Computed values

| Formula | Space group | System | Theory | Remark | Result | measured |
|---|---|---|---|---|---|---|
| AlCrLi2O4 | P2/m | - | r2SCAN+U | - | energy offset ΔE to the next same-spin valence band 0.08 eV | - |
| Ca6NSeSn2 | Fm-3m | - | r2SCAN+rVV10 | - | principal component of the electric field gradient at the calcium site -6.68 ×10²¹ V/m²; η of the EFG at Ca 0.00; unsigned quadrupole coupling constant (QCC) of Ca 6.59 MHz; highest pure quadrupole resonance frequency of calcium 1.41 MHz; principal component of the electric field gradient at the tin site 0.00 ×10²¹ V/m²; principal component of the electric field gradient at the nitrogen site 0.00 ×10²¹ V/m² | - |
| C2H6N4Se2 | P21/c | under 3 GPa pressure | rVV10 | - | electron effective mass m* 2.15 m₀ | - |
| Ag2Al3Y3 | Cmcm | - | DFT-r2SCAN | - | Ag–Al nearest-neighbor distance 2.62 angstrom; Y–Al nearest-neighbor distance 3.14 angstrom | - |
| Ag2BiS4Sc | P2/m | - | DFT-r2SCAN | - | elastic stiffness constant C11 75.2 GPa; elastic stiffness constant C12 52.1 GPa; elastic stiffness constant C13 58.6 GPa; elastic stiffness constant C22 130 GPa; elastic stiffness constant C23 57.4 GPa; elastic stiffness constant C33 118 GPa | - |
| Cd4HgSe5 | I-4 | - | SCAN+rVV10 | - | electron effective mass m* 0.05 m₀ | - |
| Au(110)/Cs2ZrCl6(110), fit 2 | - | - | r2SCAN+rVV10 | this method failed a lab check: work of separation | work of separation 0.307 J m-2 | - |
| Zr3Co | Cmcm | (001) surface, ending in Zr over ZrCo | DFT-r2SCAN | - | atom-projected moment m of the Co atoms closest to the surface 0.09 μB | - |
| ferroelectric lithium tantalate | - | point defect La_Li | DFT-HSE06 | further charges may be stable | transition level ε(+2/+1) measured from the VBM 4.64 eV; transition level ε(+2/+1) measured down from the CBM 0.77 eV | - |
| Nb2Mo2C3 | I4/mmm | - | DFT-r2SCAN | - | density ρ 8.24 g/cc; cohesive energy (E_coh) 7.09 eV atom⁻¹; total density of states (TDOS) at EF 0.371 per eV per atom | - |
| a-DyLaO3/GaN | - | - | r2SCAN with hybrid band edges | a learned potential made the glass; this method failed a lab check: barrier for electrons; 4f levels left out | conduction band offset (insulator relative to the semiconductor) 1.639 eV | - |
| Cs2Li2ThTe4 | C2/m | - | r2SCAN+rVV10 | - | me* along b 0.40 m₀; me* along c 0.57 m₀ | - |
| NiPd2Pt | P4/mmm | - | DFT-r2SCAN | - | plasma energy ħω_p 6.55 eV; root-mean-square Fermi velocity 4.08 ×10⁵ m/s; interconnect figure of merit ρλ 5.95 ×10⁻¹⁶ Ω m²; lowest plasma frequency ωp 6.39 eV; maximum plasma energy ħω_p 6.87 eV; resistivity scaling figure of merit ρλ for the best axis 5.46 ×10⁻¹⁶ Ω m² | - |
| Sn3F8 | P21/c | - | r2SCAN+rVV10 | - | E_exf per unit area 20.6 meV/Å²; E_exfoliation 66 meV/atom; IE (monolayer) 6.90 eV; monolayer electron affinity χ 2.85 eV | - |
| F6GaInK2 | R-3 | - | DFT-r2SCAN | - | principal component of the electric field gradient at the fluorine site 8.62 ×10²¹ V/m²; η of the EFG at F 0.04 | - |
| spinel trinickel tetrasulfide | - | - | revPBE | - | V/N 15.4 A^3/atom | volume = 15.10 Å³/atom (diffraction) |
| BaBi2LaS6 | P21/c | - | r2SCAN+rVV10 | - | electron effective mass m* 0.58 m₀ | - |
| Ra3Si4P6 | P21/m | - | DFT-r2SCAN | - | formation energy per atom -0.75 eV atom⁻¹ | - |
| In4SSe3 | Pmn21 | - | r2SCAN+rVV10 | - | upper limit on the depth of the polar energy well 21.0 meV/atom; energy difference ΔE (non-polar reference minus polar structure) 21.0 meV/atom | - |
| CuMg6Pd2 | P-3m1 | - | DFT-r2SCAN | - | principal component of the electric field gradient at the palladium site -1.53 ×10²¹ V/m²; η of the EFG at Pd 0.00; unsigned quadrupole coupling constant (QCC) of Pd 24.4 MHz; highest pure quadrupole resonance frequency of palladium 7.32 MHz; principal component of the electric field gradient at the copper site 0.84 ×10²¹ V/m²; η of the EFG at Cu 0.00 | - |
| melt-quenched amorphous In2O3 | - | point defect Ag_In | DFT-HSE06 | this method missed its lab check; a learned potential made the glass | σ[ε_vert(-1→0) − E_VBM] over sites 0.24 eV; σ[ε_vert(-2→-1) − E_VBM] over sites 0.27 eV | - |
| Al6TaV | P4/mmm | - | DFT-PBEsol | - | V/N 15.0 A^3/atom | - |
| Ba2CdO2S2Zn | P3m1 | - | rVV10 | - | electron effective mass m* 0.24 m₀ | - |
| IrNb4Ru5 | P-1 | - | DFT-r2SCAN | - | Nb 4d orbital occupancy per atom 4.0; niobium 4d band centre (filled states only, Fermi level at zero) -3.02 eV; Ru 4d orbital occupancy per atom 7.3; ruthenium 4d band centre (filled states only, Fermi level at zero) -2.74 eV; Ir 5d orbital occupancy per atom 7.9; iridium 5d band centre (filled states only, Fermi level at zero) -3.43 eV | - |
| MgScPt | P-62m | (10-10) surface, 6.1 Å film | HSE03 | - | E_vac − EF 3.54 eV | - |
| S2SeTeZn4 | Cm | - | PET-OMAD-S (machine-learned potential) | - | lowest zone-centre optic mode frequency (negative when imaginary) 46.32 cm⁻¹ | - |
| Ag2Hf | P4/nmm | under 5 GPa pressure | DFT-r2SCAN | - | lattice parameter along the a axis 3.120 angstrom; lattice parameter c 11.19 angstrom; density ρ 12.01 g/cc; mean NN distance 2.857 angstrom; shortest Ag nearest-neighbour distance 2.807 angstrom; largest Ag–ligand distance in the first coordination shell 3.475 angstrom | - |
| BeCl6Mg2 | C2/c | - | r2SCAN+rVV10 shifted to the HSE06 gap | - | direct absorption onset at α = 1 μm⁻¹ 6.89 eV; calculated offset of the absorption onset above the band gap 0.11 eV; direct absorption onset at α = 10 μm⁻¹ 7.63 eV; direct absorption coefficient at 589 nm 0.00 per μm; ideal solar cell efficiency for a 0.5 μm thick absorber with direct absorption only 0.0 % | - |
| BeGeTe4Tl2 | I-42m | - | r2SCAN+rVV10 shifted to the HSE06 gap | - | calculated offset of the absorption onset above the band gap 0.44 eV; direct absorption onset at α = 10 μm⁻¹ 1.76 eV; direct absorption coefficient at 589 nm 21 per μm; ideal solar cell efficiency for a 0.5 μm thick absorber with direct absorption only 18.1 % | - |
| MgCdTe2 | P-4m2 | Na on Cd's site | r2SCAN+rVV10, against HSE06's band edges | - | energy of the defect's acceptor level (E_VBM = 0) 0.48 eV; depth of the defect's deepest level from the nearer band edge 0.48 eV | - |
| CuH10O16P4 | P-1 | - | DFT-HSE06 | - | calculated band-gap energy 4.70 eV | - |
| Si(100)/Pb2ZrTiO6(100) [perovskite (110)] | - | - | r2SCAN+rVV10 | - | shortest nearest-neighbor distance across the interface 1.65 angstrom | - |